{"compound": "AgCrVO4", "space_group": "P1, triclinic", "method": "r2SCAN+U", "volume [Å3/atom]": 13.6}
{"compound": "RuGe2", "space_group": "I4/mcm, tetragonal", "method": "r²SCAN", "volume [Å3/atom]": 15.5}
{"compound": "C7H12Cl6N6O6", "space_group": "C2", "system": "at 1 GPa", "lab value": "C7H12Cl6N6O6 (C2) at ambient pressure: volume = 12.30 Å³/atom (295 K, diffraction)", "method": "r2SCAN+D3(BJ)", "volume [Å3/atom]": 11.1}
{"compound": "LiIn4P3Te2", "space_group": "I-4m2", "method": "r2SCAN+rVV10", "volume [Å3/atom]": 28.0}
{"compound": "Cs2BaCdBiAs", "space_group": "Pmc21", "method": "r2SCAN+rVV10", "volume [Å3/atom]": 37.4}
{"compound": "ordered LiBeSb0.75As0.25", "space_group": "I-42m, tetragonal", "method": "r²SCAN", "volume [Å3/atom]": 16.1}
{"compound": "Sc8Ag2Al", "space_group": "C2/m, monoclinic", "method": "r²SCAN", "volume [Å3/atom]": 22.1}
{"compound": "ordered Ga0.25Al0.75N", "space_group": "P-4m2, tetragonal", "system": "-1% equibiaxial strain in (100)", "method": "r²SCAN", "volume [Å3/atom]": 10.5}
{"compound": "C12H10Cl2HgN2O4", "space_group": "P-1, triclinic", "system": "at a pressure of 1 GPa", "lab value": "C12H10Cl2HgN2O4 (P-1) at ambient pressure: volume = 11.63 Å³/atom (298 K, diffraction)", "method": "r2SCAN+D3(BJ)", "volume [Å3/atom]": 10.4}
{"compound": "MgYCu2Ga2", "space_group": "P-3m1", "method": "r²SCAN", "volume [Å3/atom]": 17.4}
{"compound": "Ti3W", "space_group": "Fm-3m", "method": "r²SCAN", "volume [Å3/atom]": 16.5}
{"compound": "ZrTaSTe3", "space_group": "P3m1", "method": "rVV10", "volume [Å3/atom]": 27.4}
{"compound": "Cs2CeYSe4", "space_group": "P-3m1, trigonal", "method": "r2SCAN+rVV10", "volume [Å3/atom]": 33.4}
{"compound": "TlAs2O6", "space_group": "P-31m", "method": "r²SCAN", "volume [Å3/atom]": 12.7}
{"compound": "Ca3AuAl3Si2", "space_group": "P-62m, hexagonal", "method": "r²SCAN", "volume [Å3/atom]": 20.3}
{"compound": "SrAg0.5Cu0.5SF", "space_group": "P4/nmm", "system": "random alloy", "method": "r²SCAN", "remark": "The cell didn't keep the structure that is given, since its atoms moved up to 1.3 Å from their sites and the atoms of one kind of site moved 0.43 Å together, so its values are those of a distorted form", "volume [Å3/atom]": 18.5}